First-principles data

r2SCAN+rVV10 predicts that F$_{8}$GeSnSr$_{2}$ (P4mm) (remark: doubtful) has a hole mass (harmonic mean over directions) of 3.934 m_e.
r2SCAN gives CLi$_{2}$N$_{2}$ (I4/mmm) (+3% biaxial strain parallel to (001)) a volume of 12.1 Å³ per atom. In experiments on unstrained CLi2N2 (I4/mmm), the volume is 11.78 Å³/atom (diffraction).
PBEsol gives TaTiC2 (P-4m2) a resistivity from phonons at 300 K (in the basal plane) of 14.90 μΩ cm, a resistivity from phonons at 300 K (along c) of 15.18 μΩ cm, an electron-phonon coupling constant λ of 0.350 and an electrons' mean free path at 300 K of 9.126 nm.
r2SCAN predicts that SbTe$_{2}$Ti$_{5}$ (I4/mcm) has a net magnetic moment of 0.00 μB per atom.
r2SCAN predicts that LuPt (Pnma) has a formation energy of -1.38 eV per atom. Experiment gives LuPt (Pnma) a formation enthalpy of -236.8 kJ/mol (298 K, high temperature calorimetry).
HSE06 gives H$_{2}$Na$_{3}$O$_{4}$Y (R$\bar{3}$m) a calculated least direct gap of 5.50 eV.
PBE predicts that HfPtCu (Cmcm) (compare: elements) has a volume in PBE of 16.80 Å³ per atom and a formation energy in PBE of -0.765 eV per atom.
optB86b-vdW gives CaO$_{2}$Se (P$\bar{1}$) a formation energy of -1.97 eV per atom.